compound, symmetry, theory, enthalpy of formation [eV per atom], expt.
enargite Cu3AsS4, -, r²SCAN, -0.29, "formation enthalpy -172.2 kJ/mol (powder, 298 K, EMF)"
AgSbI4, C2/c, r2SCAN+rVV10, -0.33, -